Computed values

Cu1 Sn6 Y2 (Cmmm) by Eliashberg theory (on r2SCAN's linear response, with PBEsol's spin-orbit correction) -> r2SCAN electronic specific heat coefficient γ, including any spin-orbit correction 7.14 mJ/(mol K²), anisotropic Eliashberg Tc (r2SCAN, with any spin-orbit correction) 0.0 K, electron-phonon coupling constant λ 0.31, isotropic Migdal–Eliashberg critical temperature 0.0 K, product λ⟨ω²⟩ of EPC constant and mean square phonon frequency in r2SCAN, with any SOC correction 55 meV², r2SCAN logarithmically averaged phonon energy ħω_log, with the spin-orbit coupling correction if any 11.6 meV
Na2ZnPbSn4 (P1) by HSE06 -> calculated band gap 0.53 eV
junction between In0.5625Al0.1875Ga0.25As and InAlAs (In fraction 0.3125), (001) orientation, at the in-plane lattice constant of InP by HSE06 + spin-orbit coupling -> conduction band offset of the second layer with respect to the first layer 0.632 eV, valence band offset of the first layer with respect to the second layer 0.195 eV, calculated bandgap of the first layer 0.882 eV, calculated bandgap of the second layer 1.71 eV
Sc5 Zn3 Zr1 (P63/mcm) by r²SCAN -> formation energy -0.23 eV per atom
Hf1 N1 Pd1 Ti2 (P4/mmm) by r²SCAN -> ⟨ε2^inter⟩ (800–2500 nm) 28
rhombohedral LaAlO3 by r2SCAN with the gap of HSE06, with independent particles -> largest principal refractive index in the long-wavelength limit 2.02, effective single-oscillator energy 10.7 eV
Mg3 Sc1 Y2 (P4/mmm) by r²SCAN -> product of resistivity and electron mean free path along the least favourable axis 16.4 ×10⁻¹⁶ Ω m², charge-current spin polarization Pj -15 %
Na2Fe2OSe2 (I4/mmm) by r2SCAN shifted to the HSE06 gap -> refractive index extrapolated to infinite wavelength 2.25, electronic dielectric constant 5.06, index of refraction n for 589 nm light 2.36, long-wavelength Δn 0.105, double refraction for 589 nm light 0.149, Abbe value 14
C6H11Cl3O2 (P21) by HSE06 -> calculated band gap 7.16 eV
F9 Mg2 Rb3 Sr1 (P-3m1) by r2SCAN shifted to the HSE06 gap -> refractive index extrapolated to infinite wavelength 1.44, electronic dielectric constant 2.09, index of refraction n for 589 nm light 1.45, long-wavelength Δn 0.002, double refraction for 589 nm light 0.003, Abbe value 110
Ba1 Cr1 O8 P2 (P-3) by r2SCAN+U -> elastic constant C11 129 GPa, elastic constant C12 22.2 GPa, elastic constant C13 38.9 GPa, elastic constant C33 86.8 GPa, elastic constant C44 26.5 GPa, elastic constant C14 -10.7 GPa
Cl6 Hg1 K2 U1 (R3) by r2SCAN+U -> minimum uranium–chlorine bond distance d_min 2.64 angstrom, minimum potassium–chlorine bond distance d_min 3.14 angstrom, minimum mercury–chlorine bond distance d_min 3.63 angstrom
SrCuInS3 (Cmcm), -1% uniaxial strain along [001] by r²SCAN -> cell length a 3.892 angstrom, b lattice parameter 12.78 angstrom, unit-cell edge length c 10.01 angstrom, density 4.829 g/cm^3, ⟨dNN⟩ 2.497 angstrom, shortest Cu nearest-neighbour distance 2.326 angstrom
Ge2 Ru2 Y3 (Pbcm) by r²SCAN -> density of electronic states at εF 0.40 per eV per atom
Ag2 K2 Se4 Zr1 (C222) by r2SCAN+rVV10 -> bulk modulus 27 GPa
Sn4GeTe5 (R-3m) by r2SCAN+rVV10 -> B 48.4 GPa [experimental value: Sn0.8Ge0.2Te (alloy, Fm-3m): bulk modulus = 36.89 GPa (diamond-anvil synchrotron X-ray diffraction at room temperature)]
Bi1 Fe1 O6 Sr2 (I4/m) by r2SCAN+U -> energy above the convex hull 6 meV per atom, density 6.73 g/cm^3, formation enthalpy with spin-orbit coupling -2.133 eV per atom
Cd1 Cu2 Ge1 S2 Se2 (C2), electrons by r2SCAN + spin-orbit coupling (remark: The undoped crystal's own electrons and holes change the coefficient by 10 μV/K or more up to 10¹⁸ per cm³ at 600 K and up to 10¹⁹ at 900 K, and the second set's often at heavier doping and lower temperature too. Those values hang on the gap, and on giving electrons and holes the same relaxation time. r2SCAN usually makes a gap too narrow. HSE06 gives these bands a gap of 1.18 eV) -> max. power factor/τ (T = 300 K) 1.6 ×10¹⁰ W/(m K² s), max. power factor/τ (T = 600 K) 7.0 ×10¹⁰ W/(m K² s), max. power factor/τ (T = 900 K) 15 ×10¹⁰ W/(m K² s)
Ca1 Se6 Sn4 (P1) by r2SCAN+rVV10 -> n-type DOS effective mass 2.3 m₀, conduction band effective density of states Nc at 300 K 8.5e+19 per cm³, splitting between the lowest and second-lowest conduction bands 0.85 eV, mh 0.46 m₀, hole density-of-states effective mass 0.94 m₀, valence band effective density of states Nv at 300 K 2.3e+19 per cm³
Sc4SbTeSe2 (P2/m) by r²SCAN -> minimum scandium–selenium bond distance d_min 2.70 angstrom, minimum scandium–antimony bond distance d_min 2.90 angstrom, minimum scandium–tellurium bond distance d_min 2.97 angstrom
Cs2SrH2Cl2 (I4/mmm) by r2SCAN+rVV10 -> n-type DOS effective mass 2.3 m₀, conduction band effective density of states Nc at 300 K 8.6e+19 per cm³, splitting between the lowest and second-lowest conduction bands 0.34 eV, mh 2.4 m₀, hole density-of-states effective mass 13 m₀, valence band effective density of states Nv at 300 K 1.1e+21 per cm³
O1 Sn1 (Pmn21) by HSE06 (remark: doubtful) -> harmonic average of the effective mass of holes over crystal directions 0.685 m₀
Ag1 F5 O1 Rb2 Zr1 (I4mm) by r2SCAN+D3(BJ)-ATM -> lowest optical-branch frequency at the BZ center (negative for an imaginary mode) -60.49 cm-1, one-third of the trace of the high-frequency dielectric tensor 2.519, mean long-wavelength refractive index 1.587, double refraction (ne − no) 0.102
Au3 Ca1 La2 (Cmmm) by r²SCAN -> La quadrupolar coupling magnitude 17.6 MHz, highest NQR transition frequency for La 3.71 MHz
B2 Ba1 O6 Ti1 (R-3m) by r2SCAN+rVV10 -> density 4.27 g/cm^3, energy of cohesion 6.78 eV per atom
Pd3 Se4 (Fd-3m), same cell size and shape as Mn3Se4 by BEEF-vdW -> electronic density of states near the Fermi level (within about 0.4 eV) 0.573 states/eV per atom
As1 Ga1, W at an interstitial site by DD-RSH-CAM -> no-phonon line energy for electron trapping by the defect in charge state +2 0.98 eV, dFC (electron capture, initial charge state +2) 0.12 eV, mean phonon energy Eph for capture of an electron by the +2 charge state 25 meV, lower bound on the Huang–Rhys factor S for electron capture in charge state +2 4.9, classical nonradiative multiphonon (NMP) barrier for electron capture in charge state +2 1.53 eV, PL peak position for radiative electron capture by the +2 charge state 0.86 eV
O3 P1 Rb1 (Cmcm) by r²SCAN -> n-type DOS effective mass 0.53 m₀, conduction band effective density of states Nc at 300 K 9.8e+18 per cm³, splitting between the lowest and second-lowest conduction bands 2.12 eV, mh 4.5 m₀, hole density-of-states effective mass 4.9 m₀, valence band effective density of states Nv at 300 K 2.7e+20 per cm³
Ag1 Al1 Ba2 Zn2 (Ibam) by r²SCAN -> reflectivity (450 nm) 58 %, reflectivity (550 nm) 59 %, reflectivity (633 nm) 60 %, reflectivity (650 nm) 60 %
Ca4 La1 S5 (I4/mmm) by r²SCAN -> calcium 3d density of states at the Fermi energy per eV per calcium atom 0.11, lanthanum 5d density of states at the Fermi energy per eV per lanthanum atom 0.80, lanthanum 4f density of states at the Fermi energy per eV per lanthanum atom 0.11, sulfur 3p density of states at the Fermi energy per eV per sulfur atom 0.020
Sc3Zr5N8 (R-3m) by r²SCAN -> ε2 at 3 eV excluding the intraband (Drude) term 1.7, ε2 at 5 eV excluding the intraband (Drude) term 5.4
La3 Li4 O18 Sr1 V6 (P4/mmm) by r²SCAN -> V/N 11.0 A^3/atom